Simulation summary

Formula & Space group & Case & Theory & Result & measured \\
\hline
Ga1 Hf1 Mo1 O6 & P42nm & - & r²SCAN+U & B/G ratio 2.15; compressional wave velocity 7.18 km s⁻¹; transverse acoustic velocity 3.84 km s⁻¹; mean sound speed 4.29 km s⁻¹; ΘD 571 K; κ_min 1.6 W/m·K & - \\
(011) As1 Ru1 Sb1 surface & Pmn21 & terminated by Sb over Sb and Ru, from the bulk band edges & HSE06 & valence band maximum below the vacuum level 4.9 eV & - \\
Ge4 Se3 Te1 & R3m & - & PBEsol & formation energy per atom 0.0 eV/atom & - \\
calcium arsenide (Ca3As2) & P63/mmc & - & PET-OMat-S+D3(BJ) (machine-learned potential) & formation energy per atom -1.0 eV/atom & - \\
silver zirconium phosphate (AgZr2(PO4)3) & R-3c & - & r2SCAN & B/G ratio 2.62; compressional wave velocity 6.96 km s⁻¹; transverse acoustic velocity 3.50 km s⁻¹; mean sound speed 3.93 km s⁻¹; ΘD 480 K; κ_min 1.3 W/m·K & - \\
rutile lead dioxide & - & - & r2SCAN & directionally averaged linear thermal expansion coefficient αL at 1000 K 6.2 ppm/K; directionally averaged linear thermal expansion coefficient αL at 1300 K 6.4 ppm/K & - \\
B3 magnesium selenide & - & - & LDA & theoretical smallest direct gap 2.323 eV & band gap = 4.05 eV (zinc blende, 300 K) \\
Br6 Li1 Tl1 U1 & P-31c & - & r²SCAN+U & magnitude of the spin contribution to the uranium magnetic moment in the presence of SOC 1.85 μB; net spin magnetisation including spin-orbit coupling 1.90 μB per formula unit & - \\
Au5 La1 & F-43m & - & r2SCAN & position of the reflectivity dip 570 nm; minimum reflectance of the dip 40 % & - \\
Cs2 Gd1 Tb1 Te4 & P-3m1 & - & r²SCAN+rVV10 & volume 39 Å³ per atom & - \\
Al4 Cu2 La1 Si1 & Pmm2 & - & r2SCAN & imaginary part of the dielectric constant due to interband transitions at 0.5 eV 63; imaginary part of the dielectric constant due to interband transitions at 0.75 eV 42; imaginary part of the dielectric constant due to interband transitions at 1 eV 32; imaginary part of the dielectric constant due to interband transitions at 1.25 eV 31; imaginary part of the dielectric constant due to interband transitions at 1.5 eV 28; imaginary part of the dielectric constant due to interband transitions at 2 eV 23 & - \\
Mg1 Pd14 Rh1 & Amm2 & - & r2SCAN & closest Mg–Pd contact distance 2.74 Å; distance between nearest palladium atoms 2.74 Å; closest Rh–Pd contact distance 2.74 Å & - \\
Si8Te7S & P-1 & - & HSE06 & theoretical band gap including spin-orbit coupling 0.45 eV & - \\
Cu2 Ga5 La1 & Immm & - & r2SCAN & stiffness coefficient c44 48.6 GPa; stiffness coefficient c55 35.5 GPa; stiffness coefficient c66 61.7 GPa & - \\
Cr2FeIr3 & Cmmm & - & r²SCAN+SOC & orbital magnetic moment of chromium with spins along the a axis 0.063 μB; orbital magnetic moment of iron with spins along the a axis 0.077 μB; Cr orbital moment for magnetization along the b axis 0.060 μB; Fe orbital moment for magnetization along the b axis 0.076 μB & - \\
Sn3Si5Ge8 & Pm & - & r2SCAN & theoretical energy separation between the highest filled and lowest empty states 0.098 eV & - \\
Cu1 O2 Ti4 & Cmcm & - & r2SCAN & Ti 3d projected DOS at the Fermi level (states/eV per Ti atom) 0.85; Cu 3d projected DOS at the Fermi level (states/eV per Cu atom) 0.16; O 2p projected DOS at the Fermi level (states/eV per O atom) 0.048 & - \\
Ga1 S8 Ti2 V2 & Imm2 & - & r2SCAN & bulk modulus 71 GPa & - \\
příbramite (CuSbSe2) & Pnma & (001) surface, ending in Sb over Se, from the bulk band edges & HSE06 & surface electron affinity 3.7 eV & CuSbSe2 (Pnma): surface electron affinity = 3.84 eV (hydrazine solution-processed film, from valence band edge plus gap) \\
Co1 Mg1 Rh2 & P4/mmm & - & r²SCAN+SOC & anisotropy constant K -0.24 MJ/m³; magnetocrystalline energy -0.083 meV per magnetic atom; magnetic polarization J (spin only) 0.80 T & - \\
Cs2 O12 P4 Sr1 & I-4 & - & r²SCAN+SOC & valence-band spin splitting 5 meV; conduction band spin-splitting energy 0.00 meV & - \\
AgInI2 & C2/m & - & r²SCAN+SOC & r2SCAN-calculated gap including spin-orbit effects 1.86 eV & - \\
Mg3HgS2Cl4 & C2/m & - & a hybrid's calculation of manganese's light (HSE06 ΔSCF on r²SCAN+U's structure, scaled to measurement) & emission energy Eem of Mn²⁺ 1.62 eV & - \\
Na1 Rb2 S9 Ta3 & P-3m1 & - & SevenNet-0 (machine-learned potential) & minimum optical phonon frequency ω_min at the Γ point (imaginary modes negative) -138.1 cm⁻¹ & - \\
Ag1 Mg16 Sr2 & R3m & - & r2SCAN & ⟨V_Bader⟩(Sr) 23.5 Å³; ⟨V_Bader⟩(Mg) 17.6 Å³; ⟨V_Bader⟩(Ag) 40.2 Å³ & - \\
Cr3 Cu2 S8 Sb1 & R-3m & - & r2SCAN & magnitude of the spin contribution to the chromium magnetic moment in the presence of SOC 2.73 μB & - \\
Ag2 Cl9 K3 Ni1 & P-3m1 & - & r²SCAN+U+rVV10 & formation energy per atom -1.3 eV/atom & - \\
TiV5Mo6 & Immm & - & r2SCAN & stiffness coefficient c44 28.3 GPa; stiffness coefficient c55 93.8 GPa; stiffness coefficient c66 27.1 GPa & - \\
Mn1 Nb2 Rh9 & P4/mmm & - & r2SCAN & manganese site moment 3.85 μB & - \\
Pd7Sb3 & C2/m & - & r2SCAN & average QTAIM charge of Pd -0.24 e; average QTAIM charge of Sb 0.57 e & - \\
Sr3Al2P4 & C2/c & C on P's site, site 8f at 0.16 0.08 0.58, in the growth that favours it most & r²SCAN with HSE06 band edges & defect formation energy ΔHD,q (q = +3, EF = EV) 1.89 eV; defect formation energy ΔHD,q (q = +2, EF = EV) 1.66 eV; defect formation energy ΔHD,q (q = 0, EF = EV) 2.20 eV; defect formation energy ΔHD,q (q = -1, EF = EV) 2.78 eV & - \\
TaPt5Zn4 & P4/mmm & - & r2SCAN & density of states at the Fermi level with spin-orbit coupling 0.30 per eV per atom; cohesive energy including spin-orbit coupling 4.53 eV/atom & - \\